Values from experiment

According to lab measurements, YbPdTl (Fe2P type, P-62m, 9 atoms per cell) has a cell volume of 201.2 Å³.
According to lab measurements, SrCaGe (Pnma, 12 atoms per cell, single crystal, single-crystal X-ray diffraction) has a cell volume of 369.2 Å³.
According to lab measurements, C9H6NS (C2, Z = 4, 100 K, diffraction) has a cell volume of 749.5 Å³.
According to lab measurements, AuCl3 (P21/c, Z = 4, diffraction) has a cell volume of 429 Å³.
In the laboratory, SbSeI (Pnma, 12 atoms per cell, structure determination) shows a cell volume of 373.8 Å³.
According to lab measurements, YbRh2Si2 (I4/mmm, Z = 2, X-ray powder diffraction) has a cell volume of 158.6 Å³.
According to lab measurements, YPd2Sn (Fm-3m, 16 atoms per cell, powder X-ray diffraction) has a cell volume of 303.3 Å³.
According to lab measurements, GeMo3 (A15, Pm-3n, Z = 2) has a cell volume of 120 Å³.
According to lab measurements, Pt3Zr (Pm-3m, Z = 1) has a cell volume of 63.52 Å³.
According to lab measurements, Na3EuC3O9 (Ama2, Z = 4, diffraction) has a cell volume of 783.3 Å³.
In the laboratory, Ba2V3BiO11 (P21/c, 68 atoms per cell, diffraction) shows a cell volume of 1047 Å³.
According to lab measurements, CoSb3 (Im-3, Z = 8) has a cell volume of 738 Å³.
According to lab measurements, Zn3Au (Pm-3n, 32 atoms per cell, diffraction) has a cell volume of 493.6 Å³.
In the laboratory, CsMoP2O8 (P21/c, Z = 4, diffraction) shows a cell volume of 724.7 Å³.
In the laboratory, EuS (cubic, Fm-3m, Z = 4, 298.15 K) shows a cell volume of 212.6 Å³.
In the laboratory, NiCr2O4 (body-centred tetragonal spinel, I41/amd, 28 atoms per cell, 300 K, powder XRD) shows a cell volume of 287.3 Å³.
In the laboratory, NiS (R3m, hexagonal axes, Z = 9, diffraction) shows a cell volume of 252.4 Å³.
In the laboratory, C5H13O2N2Cl (P21, Z = 2, 100 K, diffraction) shows a cell volume of 391.9 Å³.
In the laboratory, LaB6 (Pm-3m, Z = 1, 294 K) shows a cell volume of 71.75 Å³.
According to lab measurements, Cu4Ti3 (tetragonal, I4/mmm, 14 atoms per cell) has a cell volume of 195.4 Å³.
In the laboratory, Fe3O4 (P2/m, 7 atoms per cell, diffraction) shows a cell volume of 73.85 Å³.
According to lab measurements, DyGe2Pt (Immm, Z = 8, diffraction) has a cell volume of 612.1 Å³.
According to lab measurements, ZrN (Fm-3m, 8 atoms per cell) has a cell volume of 95.95 Å³.
In the laboratory, NpH8C4Cl2O3 (C2/c, Z = 4, 100 K, diffraction) shows a cell volume of 905.5 Å³.